Compound, Space group, Case, Functional, Remark, Result, experiment
Ag₂Hg₂P₂Se₃S₅, "P1, no. 1", -, LDA, -, ΔE_mix vs. Pc AgHgPS₄ and Pc AgHgPSe₄ 2.086 meV atom⁻¹, -
Na5InF8, C2/m, on the lattice of Ag5InF8, HSE06+BSE, -, binding energy Eb of the lowest-energy direct exciton 2.199 eV; lowest bright exciton energy 4.826 eV; 589 nm refractive index with excitonic contributions included 1.414, -
Mg2PdCuGa4, Amm2, -, r²SCAN, -, rigidity modulus 40.6 GPa; tensile modulus 106 GPa; Poisson's ratio 0.31; D_calc 6.30 g/cm³; bulk modulus 90.5 GPa; universal anisotropy index A^U 0.42, -
rhombohedral AgBiSe2, R-3m, -, HSE06 + spin-orbit coupling, -, intrinsic S at 300 K 108 μV K⁻¹; intrinsic S at 600 K 119 μV K⁻¹; intrinsic S at 900 K 125 μV K⁻¹, -
Y₂Ir₃ZnSi₄, "P4̄m2, no. 115", -, r²SCAN, -, ⟨q_Bader⟩(Y) 1.79 e; ⟨q_Bader⟩(Ir) -2.30 e; ⟨q_Bader⟩(Zn) 0.17 e; ⟨q_Bader⟩(Si) 0.79 e, -
YScPt₂, "Amm2, no. 38", -, r²SCAN, -, density of states at the Fermi energy 0.69 per eV per atom, -
Ti₃Nb₄Mo₂, "C2/m, no. 12", -, r²SCAN, -, Ti-3d N(EF) per eV per Ti atom 1.04; Nb-4d N(EF) per eV per Nb atom 0.99; Mo-4d N(EF) per eV per Mo atom 0.61, -
SrAu₂, "P6/mmm, no. 191", on the lattice of BaAu2, HSE06, -, theoretical band gap 0.00 eV, -
Ba2Mg2Ga, C2/c, "neutral Ga interstitial, 40-atom cell", r²SCAN, -, greatest distance moved by any host atom 0.558 Å, -
hilgardite-type Ba₂B₅O₉Cl, -, -, r²SCAN, -, DOS effective mass md* of the conduction band 0.75 m_0; effective DOS Nc (T = 300 K) 1.6e+19 cm^-3; energy separation to the next conduction band 0.26 eV; effective mass of a hole (m*h) 20 m_0; valence-band density-of-states effective mass 17 m_0; valence band effective density of states Nv at 300 K 1.8e+21 cm^-3, -
HfZr₂Ni₉, "P4/mmm, no. 123", -, r²SCAN, -, ⟨q_Bader⟩(Hf) 1.62 e; ⟨q_Bader⟩(Zr) 1.59 e; ⟨q_Bader⟩(Ni) -0.53 e, -
BaIn3Bi2, C2/m, -, r2SCAN+rVV10, -, density of states at the Fermi energy 0.49 per eV per atom, -
MnTi₃C₂As₂, "P3m1, no. 156", "neutral point defect Mn_As (next to 6 Ti), 32-atom cell", r²SCAN, -, electronic density of states near the Fermi level (within about 0.4 eV) 0.436 states/eV per atom; spin polarization ratio near the Fermi energy -9.28 %; total spin moment per cell 11.98 Bohr magnetons; largest atomic spin magnetic moment 4.005 Bohr magnetons, -
PtZn₂Al₆, "Immm, no. 71", -, r²SCAN, -, interband part of Im ε(ω) at a photon energy of 0.5 eV 69; interband part of Im ε(ω) at a photon energy of 0.75 eV 29; interband part of Im ε(ω) at a photon energy of 1 eV 12; interband part of Im ε(ω) at a photon energy of 1.25 eV 9.1; interband part of Im ε(ω) at a photon energy of 1.5 eV 8.6; interband part of Im ε(ω) at a photon energy of 2 eV 12, -
In₅Ga₂P₅As₂, "R3m, no. 160", -1.5% biaxial strain in the (0001) plane, PBEsol, -, average volume per atom 24.1 Å3/atom, -
Y₅Ru₂O₁₂, "C2/m, no. 12", -, r²SCAN, -, rms vibrational amplitude of O in the a direction at 298 K 0.076 Å; rms displacement u_rms of O along [010] at T = 298 K 0.074 Å; rms vibrational amplitude of oxygen in the c direction at 298 K 0.076 Å, -
Ba5Se2I6, C2/m, -, HSE06, -, theoretical band gap 2.95 eV, -
LuCu6O8, Fm-3m, -, r²SCAN, -, magnetic moment per atom 0.06 μB per atom, -
Al₃Si₄Sb₃, "Pc, no. 7", -, r2SCAN+rVV10, -, magnetic moment per atom 0.00 μB per atom, -
BiScS₃, "P2₁/m, no. 11", at 600 K, r2SCAN+rVV10, -, "median velocity of phonons carrying heat along the worst-conducting direction 1.2 km s⁻¹; median phonon lifetime (heat-carrying modes, minimum-κ direction) 9.3 ps", -
zircon ErVO₄, -, -, BLYP, -, C33 286 GPa; C44 44.5 GPa; C66 22.3 GPa, "C33 313 GPa (Brillouin scattering), C44 50.1 GPa (Brillouin scattering), C66 17.7 GPa (Brillouin scattering)"
CrPd₁₅In₄, "P4/mmm, no. 123", -, r²SCAN, -, average Bader volume per Cr atom 10.8 Å^3; average Bader volume per Pd atom 16.4 Å^3; average Bader volume per In atom 14.6 Å^3, -
Rb₂W₃O₉(TeO₃), "P31c, no. 159", at 300 K, r²SCAN, -, median velocity of phonons carrying heat along the best-conducting direction 1.4 km s⁻¹; median relaxation time of heat-carrying phonons along the highest-κ direction 3.2 ps, -
ordered Si₀.₅Ge₀.₁₂₅Sn₀.₃₇₅, "P2, no. 3", +1.2% uniaxial strain along [001], HSE12s, -, average volume per atom 25.5 Å3/atom, -
RhGeSe, "P2₁, no. 4", -, r²SCAN, -, C46 -18.5 GPa, -
BeCd2ZnS4, R3m, -2.4% uniaxial strain along [11-20], optB86b-vdW, -, theoretical band gap 1.38 eV, -
FrBr₄, "P2₁/c, no. 14", -, r2SCAN+rVV10, -, E above hull 0.0 meV atom⁻¹; D_calc 4.82 g/cm³; formation energy per atom including spin-orbit coupling -0.863 eV per atom, -
SrCoCl₄, "I4₁/a, no. 88", -, HSE06, -, theoretical Eg^dir 4.78 eV, -
amorphous O₆₂.₅Al₂₅Hf₁₂.₅, -, point defect W_Hf, HSE06, this method failed its lab check; a learned potential made the glass, "CTL standard deviation across sites, (+2/+1), relative to E_VBM 0.35 eV; CTL standard deviation across sites, (+1/0), relative to E_VBM 0.15 eV; CTL standard deviation across sites, (0/-1), relative to E_VBM 0.45 eV", -
ErIr₂Al₃(112̄0) slab, "P6/mmm, no. 191", -, r²SCAN, -, specific surface energy 1.75 J/m^2, -
ordered Hg₀.₅Zn₀.₅Cl₂, "I222, no. 23", -, r2SCAN+rVV10, -, magnetic moment per atom 0.00 μB per atom, -
Ra₂CdAs₂, "Cmc2₁, no. 36", -, r2SCAN+rVV10, -, average volume per atom 34.6 Å3/atom, -